First-principles data

MACE-MPA-0 (machine-learned potential) run on hexagonal-diamond Ge, relaxed from the hexagonal diamond structure finished: volume = 23.6 Å³/atom; vs experiment: Ge (Fd-3m): volume 22.63 Å³/atom (diffraction)
BEEF-vdW run on magnesium cadmium phosphide (Mg₂CdP₂) in #115 finished: formation energy = -0.43 eV/atom